DFT-r2SCAN gives B2NP in Pmn2_1, orthorhombic a compression modulus of 229 GPa. DFT-PBEsol gives zircon-type ScPO4 (ε = +2.4% along [100], all other strain components zero) a theoretical band-gap energy of 4.58 eV. When unstrained ScPO4 (I41/amd) is measured, the optical gap is 7.5 eV (powder, exciton peak in VUV luminescence excitation spectrum). DFT-r2SCAN gives Ca2Nb3O8 in C2/m, monoclinic a distance between the nearest niobium and oxygen atoms of 2.02 Å and a distance between the nearest calcium and oxygen atoms of 2.25 Å. r²SCAN+rVV10 gives InTe in P6_3/mmc, hexagonal an average volume per atom of 35.9 Å3/atom. Experimentally, InTe (Fm-3m) has a volume of 29.22 Å³/atom (diffraction). DFT-r2SCAN gives Ca2H3I in P-3m1, trigonal a formation enthalpy of -0.95 eV per atom. DFT-r2SCAN predicts that KInS2 in Pna2_1, orthorhombic ((100) biaxial strain, ε∥ = +2%, ε⊥ = 0) has a theoretical minimum direct band gap of 2.448 eV. DFT-r2SCAN predicts that SrZnAl3 in Cmcm, orthorhombic has a D(EF) of 0.26 per eV per atom. DFT-PBEsol gives La5GaTe4 in I4/m a formation enthalpy of -1.40 eV per atom. DFT-r2SCAN gives MgAg6Ga in P-1 a theoretical band-gap energy of 0.00 eV. r²SCAN+U gives Sr2FeF7 in P2_1/c, monoclinic an iron electric field gradient (Vzz) of -1.87 ×10²¹ V/m² and a quadrupole asymmetry parameter for iron of 0.43. DFT-r2SCAN predicts that Hf2Pt9Sb in P4/mmm, tetragonal has a maximum ρλ over the transport axes of 78.2 ×10⁻¹⁶ Ω m². DFT-r2SCAN gives BaBiO2(NO3) in Cm a barium electric field gradient (Vzz) of 4.12 ×10²¹ V/m², a quadrupole asymmetry parameter for barium of 0.95, a size of the Ba NMR quadrupolar coupling CQ of 23.5 MHz, a highest pure quadrupole resonance frequency of barium of 13.4 MHz, a bismuth electric field gradient (Vzz) of -40.0 ×10²¹ V/m² and a quadrupole asymmetry parameter for bismuth of 0.40. DFT-r2SCAN gives Sc3MgAg4 in P4/mmm, tetragonal a distance between the nearest magnesium and silver atoms of 2.91 Å and a distance between the nearest scandium and silver atoms of 2.93 Å. DFT-r2SCAN predicts that double perovskite NaLa2RuO6 has a stiffness matrix element C44 of 66.5 GPa, a stiffness matrix element C55 of 54.1 GPa, a stiffness matrix element C66 of 64.7 GPa, a stiffness matrix element C15 of -1.9 GPa, a stiffness matrix element C25 of -11.6 GPa and a stiffness matrix element C35 of 12.2 GPa. r²SCAN+U gives Cs2WBrF6 in C2/m a magnetization of 0.050 T. DFT-r2SCAN predicts that SrMg3O4 in Pm-3m, cubic has a formation enthalpy of -2.59 eV per atom. r²SCAN+U gives CoF3 in C2/c, monoclinic a me* along b of 12 m0, an electron effective mass at 22° from the a axis of 21 m0 and a me* (22° from c*) of 30 m0. DFT-HSE06 gives Rh4BiP3S4 in R3 a length of lattice vector a of 8.259 Å, a lattice constant c of 9.767 Å, a volumetric mass density of 7.269 g/cm^3 and a ⟨dNN⟩ of 2.260 Å. DFT-r2SCAN predicts that Ti3NbCN3 in P4mm, tetragonal has an average volume per atom of 10.0 Å3/atom. r²SCAN + SOC gives electrons in Ba3CaTi2O8 in P-3m1, trigonal a Seebeck coefficient at 600 K and a carrier concentration of 1e+18 cm⁻³ of -752 μV K⁻¹, a Seebeck coefficient at 600 K and a carrier concentration of 1e+19 cm⁻³ of -554 μV K⁻¹, a Seebeck coefficient at 600 K and a carrier concentration of 1e+20 cm⁻³ of -357 μV K⁻¹ and a Seebeck coefficient at 600 K and a carrier concentration of 1e+21 cm⁻³ of -172 μV K⁻¹. CHGNet 0.3.0 (machine-learned potential) predicts that HgZn3S4 in P3m1 (-2% biaxial strain in the (0001) plane) has an average volume per atom of 21.3 Å3/atom. r²SCAN+U gives YMoF6 in R-3 a B/G of 0.43, a longitudinal elastic wave velocity (vl) of 2.63 km/s, a speed of sound (transverse waves) of 1.98 km/s, a vm of 2.12 km/s, a ΘD of 242 K and a minimum lattice thermal conductivity κ_min of 0.54 W m-1 K-1. DFT-r2SCAN predicts that Ba4PtAg in P4/mmm, tetragonal has an absorptive part of the interband relative permittivity at 0.5 eV of 39, an absorptive part of the interband relative permittivity at 0.75 eV of 29, an absorptive part of the interband relative permittivity at 1 eV of 30, an absorptive part of the interband relative permittivity at 1.25 eV of 23, an absorptive part of the interband relative permittivity at 1.5 eV of 10 and an absorptive part of the interband relative permittivity at 2 eV of 3.4. DFT-HSE06 gives Mg2W3O8 in P6_3mc, hexagonal (remark: doubtful: the cells may differ in a second way, such as a distortion that only some of them made, so their differences needn't come from the stated change) a theoretical minimum direct band gap of 2.095 eV. B3LYP gives ramsdellite TiO2 in Pnma a net magnetic moment μ of 0.00 Bohr magnetons per atom. DFT-r2SCAN predicts that TaNb4Sb4 in I4/m, tetragonal has a bandgap calculated with spin–orbit coupling (SOC) of 0.00 eV. r²SCAN+rVV10 gives SrSn3S4 in Pm a B/G of 1.82, a longitudinal elastic wave velocity (vl) of 3.87 km/s, a speed of sound (transverse waves) of 2.18 km/s, a vm of 2.43 km/s, a ΘD of 248 K and a minimum lattice thermal conductivity κ_min of 0.54 W m-1 K-1. AM05 predicts that AlGeS2 in R-3m (on the lattice of AlSnS2) has an average Fermi velocity of 4.640 10⁵ m/s. DFT-r2SCAN gives Sn on Hf's site next to interstitial F in monoclinic HfO2 in P21/c (remark: Sn_Hf–F_i can rearrange into a lower defect) a trap level Et − Ev (-1/0) of 0.56 eV and a trap level Et − Ev (-3/-1) of 3.78 eV. DFT-r2SCAN gives Li2Sr4Al2Ta2ON8 in P2_1/c, monoclinic a stiffness matrix element C11 of 196 GPa, a stiffness matrix element C12 of 72.5 GPa, a stiffness matrix element C13 of 39.4 GPa, a stiffness matrix element C22 of 175 GPa, a stiffness matrix element C23 of 60.7 GPa and a stiffness matrix element C33 of 128 GPa. r²SCAN+rVV10 predicts that BaAg2SnTeSe3 in P1 has a stiffness matrix element C24 of 3.9 GPa, a stiffness matrix element C25 of -4.3 GPa, a stiffness matrix element C26 of -3.8 GPa, a stiffness matrix element C34 of 5.0 GPa, a stiffness matrix element C35 of -5.5 GPa and a stiffness matrix element C36 of -1.8 GPa. rVV10 predicts that C12H4Cl4S4 in P21/c (at 4 GPa) (remark: doubtful) has a hole effective mass (harmonic mean over directions) of 4.894 m0.